DFT results

We ran DFT-PBEsol on AgLuSrTe3 [Cmcm] and found that its total magnetic moment per atom is 0.00 μ_B/atom.
When vacancy-ordered double perovskite PdCs2Br6 [Fm-3m] is calculated with hybrid DFT (HSE06), the calculated smallest direct gap is 1.51 eV.
In the lab, RbI (Fm-3m) shows a shear modulus of 5 GPa, a Young's modulus of 13.04 GPa (NaCl structure, polycrystal, 298 K, Voigt-Reuss-Hill average of single-crystal constants, from single-crystal elastic constants), a C11 of 25.73 GPa (NaCl type, single crystal, 298 K), a C12 of 3.82 GPa (cubic, single crystal, 300 K), a C44 of 2.78 GPa (cubic, single crystal, 300 K) and a Poisson's ratio of 0.309 (298.15 K). When NaCl-type RbI is calculated with PET-OMAD-S (machine-learned potential), the Voigt–Reuss–Hill shear modulus is 4.97 GPa, the aggregate Young's modulus Y (VRH) is 12.95 GPa, the elastic constant C11 is 25.89 GPa, the elastic constant C12 is 3.56 GPa, the elastic constant C44 is 2.68 GPa and the Poisson's ratio (Voigt–Reuss–Hill average) is 0.304.
We ran SevenNet-l3i5 (machine-learned potential) on NbTaCo6 [P4/mmm] and found that its softest optical mode frequency at q = 0 (negative if unstable) is 100.3 cm^-1.
We ran DFT (r2SCAN) on LiPaP2 [P21/c] and found that its electronic dielectric constant is 22.36.
When TlUO3 [Fd-3m] is calculated with DFT (r2SCAN), the total magnetic moment per atom is 0.00 μ_B/atom.
When Ta4BTe4 [P4/mcc] is calculated with a learned potential, on a structure that the potential relaxed and DFT didn't, the mean atomic volume of the structure optimised with a machine-learned potential and not with DFT is 27.49 A^3/atom, the E_f (MLIP energy and geometry, not DFT-relaxed) is -0.498 eV per atom and the MLP-predicted formation energy with respect to competing phases for a structure relaxed by the MLP only, without DFT is 41 meV atom⁻¹.
Measurements on NiGd (CrB type, Cmcm) find a density of 8705 kg/m³, or 8.705 g/cm³ (polycrystal). We ran DFT-PBE on NiGd [Pm-3m] and found that its D_calc is 9.03 g/cm^3, its cohesive energy is 4.56 eV per atom and its total DOS at the Fermi energy is 0.782 per eV per atom.
As measured, Hf (P63/mmc) has a shear modulus of 54.7 GPa (298 K, ultrasonic interferometry). As measured, Hf (hcp, P63/mmc) has a Young's modulus of 138 GPa (294 K). We ran AM05 on omega-Hf and found that its density of states N(E) averaged over approximately EF ± 0.2 eV is 0.810 states/eV per atom, its average Fermi velocity is 3.665 10⁵ m/s, its Voigt–Reuss–Hill shear modulus is 65.87 GPa, its aggregate Young's modulus Y (VRH) is 166.0 GPa, its elastic constant C11 is 211.6 GPa and its elastic constant C12 is 80.20 GPa.
When TeSe2 [P2_12_12] is calculated with hybrid DFT (HSE06), the calculated energy band gap is 1.43 eV.
When InRbSe2 [R-3m] is calculated with HSE06@PBE, the calculated energy band gap is 1.86 eV.
Measurements on NaSbTe2 (alloy, Fm-3m) find a band gap of 0.47 eV. We ran hybrid DFT (HSE06) on NaSbTe2 [R-3m] and found that its calculated smallest direct gap is 1.45 eV.
When rock-salt CaSe [Fm-3m] (+2.25% uniaxial strain parallel to [001]) is calculated with DFT-PBEsol (remark: doubtful), the effective mass of electrons is 0.38 m0.
When Bi2HgLa [P4/nmm] is calculated with DFT (r2SCAN), the D_calc is 10.52 g/cm^3, the E_hull (compound itself excluded from the hull) is 41 meV atom⁻¹ and the total DOS at the Fermi energy is 0.61 per eV per atom.
Experiment gives KOH·4H2O (P21/c) a volume of 9.34 Å³/atom (diffraction). When KOH·4H2O [P2_1/c] is calculated with r2SCAN+rVV10, the V/N is 8.7 A^3/atom.
When PdSrLi [P4/nmm] is calculated with PET-OMAD, quasi-harmonic to first order (on a structure that the potential relaxed and DFT didn't), the MLIP-predicted CLTE at T = 300 K, averaged over the three axes is 20.6 ppm/°C, the thermodynamic Grüneisen parameter at 300 K computed with a machine-learned interatomic potential is 1.21, the lattice thermal expansion coefficient (1/a)(da/dT) at 300 K with an ML potential is 10.1 ppm/°C, the αb (300 K, MLIP) is 10.1 ppm/°C and the coefficient of linear thermal expansion parallel to c at 300 K (machine learning force field) is 41.7 ppm/°C.
We ran DFT (r2SCAN) on YPS [Pnma] and found that its κL along the highest-κ direction at 300 K (r2SCAN, BTE) is 8.59 W/(m K), its phonon mean free path at which the normalized cumulative κL reaches 0.5 (BTE with r2SCAN, T = 300 K) is 24.8 nm, its direction-averaged phonon thermal conductivity of the isotopically pure crystal at 300 K from the Boltzmann transport equation with r2SCAN is 6.41 W/(m K) and its 4ph scattering rate Γ_4ph normalised by the total rate for heat-carrying modes at 300 K (BTE with r2SCAN force constants) is 5 %.
In experiments on SnNiTi (F-43m), the volume is 17.44 Å³/atom (diffraction). We ran DFT-PBEsol on half-Heusler SnNiTi [F-43m] and found that its V/N is 16.8 A^3/atom.
In experiments on unstrained LiF (Fm-3m), the volume is 8.17 Å³/atom (diffraction). We ran DFT-PBE on LiF [Fm-3m] (+1% uniaxial strain parallel to [001]) and found that its V/N is 8.5 A^3/atom.
We ran DFT-PBEsol on Nb4Si2CN [P-3m1] (on the lattice of Nb4Al2CN) and found that its ρ(300 K) is 39.3 μΩ·cm.
When AlHf4ScN2 [P-6m2] is calculated with PBE+rVV10L, the density of states N(E) averaged over approximately EF ± 0.4 eV is 0.642 states/eV per atom.
When KAsF6 [F-43m] is calculated with DFT (r2SCAN), the total magnetic moment per atom is 0.00 μ_B/atom.
We ran HSE06 with PBEsol spin-orbit shift on WS2–WSe2 alloy (5% WSe2) doped with Nb to 10^20.65 cm⁻³ and grown at 1100 °C at anion share 0.8 and found that its acceptor level measured from the valence-band edge is 0.176 eV.
When a two-dimensional (2D) nanosheet of ordered Ta0.5Nb0.5S2 is calculated with DFT-PBEsol, the density of states N(E) averaged over approximately EF ± 0.4 eV is 0.485 states/eV per atom.
We ran r2SCAN+rVV10 on GaFeAg2S4 [I-4] and found that its D_calc is 4.63 g/cm^3, its E_hull (compound itself excluded from the hull) is 33 meV atom⁻¹ and its cohesive energy is 3.82 eV per atom.
When NaK2BP2 [Immm] is calculated with DD-r2SCANH, the DD-r²SCANH direct–fundamental gap difference Eg,dir − Eg is 0.47 eV.
When AlGa2ScN4 [Cm] is calculated with DFT-PBE, the Voigt–Reuss–Hill shear modulus is 127.9 GPa, the aggregate Young's modulus Y (VRH) is 318.4 GPa, the highest Gamma-point phonon wavenumber of the calculated cell is 660.0 cm^-1, the ΔH_mix relative to Sc3AlN4 (C2/m) and Ga3AlN4 (C2/m) is 2.204 meV atom⁻¹, the Poisson's ratio (Voigt–Reuss–Hill average) is 0.245 and the polycrystalline longitudinal sound velocity is 8.211 km/s.
When Cd3Rb2O4 [C2/c] (temperature: 300) is calculated with DFT (r2SCAN), the κL along the highest-κ direction at 300 K (r2SCAN, BTE) is 1.18 W/(m K), the direction-averaged phonon thermal conductivity of the isotopically pure crystal at 300 K from the Boltzmann transport equation with r2SCAN is 0.91 W/(m K), the 4ph scattering rate Γ_4ph normalised by the total rate for heat-carrying modes at 300 K (BTE with r2SCAN force constants) is 16 % and the phonon mean free path at which the normalized cumulative κL reaches 0.5 (BTE with r2SCAN, T = 300 K) is 3.4 nm.
We ran DFT (r2SCAN) on VSbO5 [Cmcm] and found that its electronic dielectric constant is 3.54, its lowest optical phonon frequency ω_opt(Γ) is -125 cm^-1 and its highest Γ-point phonon frequency including LO–TO splitting is 1045 cm^-1.
Experimentally, ZnGeN2 (Pna21) has a volume of 11.40 Å³/atom (diffraction). We ran the RPA on the volume (on PBEsol's orbitals) on ZnGeN2 [I-42d] and found that its RPA equilibrium volume is 11.42 A^3/atom.
When fcc MoH is calculated with isotropic Eliashberg theory in PBEsol, the superconducting transition temperature from isotropic Eliashberg theory is 9.7 K.
When ordered In0.5Ga0.5N [P-4m2] is calculated with MS2, the V/N is 13.6 A^3/atom.